compound	symmetry	case	functional	remark	result	measured
PbSnZnSe3	P3m1	-	rev-vdW-DF2	-	density of states within about 0.4 eV of the Fermi level 0.095 states/eV per atom	-
ZnSeO3	Pnma	-	r2SCAN meta-GGA	-	volume 11.5 Å³ per atom	ZnSeO3 (Pbca): volume = 13.40 Å³/atom (diffraction)
ScCu2Si2	I4/mmm	-	r2SCAN meta-GGA	-	energy of formation -0.53 eV per atom	-
Tb2NiAsP	P63/mmc	-	DFT (PBEsol)	-	mean linear thermal expansion at 300 K in the full quasi-harmonic approximation by PBEsol 9.4 10⁻⁶/K; share of the other modes' expansion at 300 K that stiffening modes cancel, by PBEsol 1 %	-
La3PbTe4	Pm-3m	-	DFT-LDA	-	volume 32.4 Å³ per atom	-
zinc blende CdS	-	-	SevenNet-l3i5 (machine-learned potential)	-	shear modulus (Hill average) 15.32 GPa; Young's modulus (Hill average) 41.95 GPa; elastic constant C11 65.21 GPa; elastic constant C12 47.35 GPa; elastic constant C44 21.99 GPa; Poisson's ratio (Hill average) 0.369	CdS (hexagonal, P63mc): shear modulus = 15 GPa (polycrystal, 293 K), Young's modulus = 42 GPa (polycrystal, 293 K), Poisson's ratio = 0.38 (polycrystal, 293 K)
ordered Mo0.5W0.5Si2	Cmmm	-	r2SCAN meta-GGA	-	shear modulus (Hill average) 202.5 GPa; Young's modulus (Hill average) 468.0 GPa; Drude plasma energy (mean over directions) 2.513 eV; resistivity times mean free path, ρλ (mean over directions) 55.03 10⁻¹⁶ Ω m²; Poisson's ratio (Hill average) 0.156; longitudinal speed of sound in a polycrystal 7.827 km/s	-
MgGeO3	R-3c	-	MACE-MPA-0+D3(BJ) (machine-learned potential)	-	lowest optical phonon at the zone centre (negative if imaginary) 29.16 cm⁻¹	-
NbWSe4	C2/m	nanosheet, 1 layer	PBE+D3(BJ)	-	cleavage energy 0.61 J/m²	-
Pd	Fm-3m	-	DFT (PBEsol)	-	resistivity at 300 K 8.3 μΩ cm	resistivity = 10.8 μΩ cm (293 K)
Zn2AlSbTe2	Imm2	-	r2SCAN+rVV10	-	volume 28.5 Å³ per atom	-
Si2N2O	Cmc21	(010) surface, 8.3 Å film	HSE06 hybrid DFT	-	surface electron affinity 3.00 eV	-
Sr2MnO4F2·H2O	P-421m	-	r2SCAN+U	-	density 3.80 g/cm³; energy above competing phases 76 meV/atom	-
Sr(IO3)2	P-3	-	HSE06 hybrid DFT	-	theoretical least direct gap 5.69 eV	-
CaMgTi2O6	P42mc	-	r2SCAN meta-GGA	-	electronic permittivity by r2SCAN 5.28	-
ordered Na0.5Li0.5S	C2/m	-	DFT (PBEsol)	-	lowest optical phonon at the zone centre (negative if imaginary) 117.5 cm⁻¹	-
Nb5Pt3	Pmn21	-	r2SCAN meta-GGA	-	energy of formation -0.51 eV per atom	-
Ba2PbCl6	P31c	-	r2SCAN+rVV10	-	density 4.53 g/cm³; energy above competing phases 5 meV/atom; cohesive energy 4.22 eV/atom	-
NiMn(AsO4)F	C2/c	-	r2SCAN+U	-	volume 12.6 Å³ per atom	-
otavite (CdCO3)	R-3c	-	DFT (PBEsol)	-	lattice constant a 4.960 Å; lattice constant c 16.18 Å; density 4.984 g/cm³; mean distance to the nearest neighbour 1.495 Å; shortest distance from Cd to its first shell of neighbours 2.296 Å; longest distance from Cd to its first shell of neighbours 2.296 Å	a = 4.92, c = 16.298 Å (calcite type (otavite), 299 K, X-ray diffraction), density = 5.03 g/cm³ (otavite, calculated from X-ray cell)
Zn3H2Cl4	Fdd2	-	r2SCAN meta-GGA	-	density 2.56 g/cm³; cohesive energy 2.48 eV/atom	-
NbRuPtIr	P4mm	-	DFT (PBEsol)	-	lowest optical phonon at the zone centre (negative if imaginary) 69.53 cm⁻¹; resistivity from phonons at 300 K (in the basal plane) 13.46 μΩ cm; resistivity from phonons at 300 K (along c) 43.38 μΩ cm; electron-phonon coupling constant λ 0.473; electrons' mean free path at 300 K 6.738 nm	-
epsilon-ZrH2	I4/mmm	-	r2SCAN meta-GGA	-	bulk modulus 138 GPa	bulk modulus = 119 GPa (body-centred tetragonal, powder, synchrotron X-ray diffraction in diamond anvil cell)
Lu2O3	Pnma	-	HSE06 hybrid DFT	-	theoretical least direct gap 4.37 eV	Lu2O3 (cubic, Ia-3): band gap = 5.8 eV
CsBaSb	P63/mmc	-	r2SCAN meta-GGA	-	density 5.10 g/cm³; energy above competing phases 25 meV/atom; cohesive energy 2.74 eV/atom	-
RbClF2	R-3m	-	r2SCAN+rVV10	-	energy of formation -1.85 eV per atom	-
Ni2P3S	P-1	-	r2SCAN meta-GGA	without LO-TO splitting	top optical phonon 487 cm⁻¹	-
CuBe4Al	F-43m	-	r2SCAN meta-GGA	-	density 3.70 g/cm³; energy above competing phases 6 meV/atom; cohesive energy 3.87 eV/atom; states at Fermi level 0.12 per eV per atom	-
TaWO4	Pmmm	-	DFT (PBEsol)	-	energy of formation -2.30 eV per atom	-
GdMgIn	P63/mmc	-	r2SCAN meta-GGA	-	volume 25.5 Å³ per atom	-
willemite-II Si3N4	-	-	non-SCC DFTB (tight binding)	-	volume 9.5 Å³ per atom	Si3N4 (P63/m): volume = 10.40 Å³/atom (295 K, diffraction)
CrOBr	Pmmn	compare: mixture	BEEF-vdW	-	formation energy in BEEF-vdW -1.453 eV per atom; spread of the formation energy over BEEF-vdW's ensemble 0.213 eV per atom; spread of the energy above the mixture of its competing phases 10 meV per atom; share of the ensemble in which it lies below the mixture of its competing phases 0.0 %	-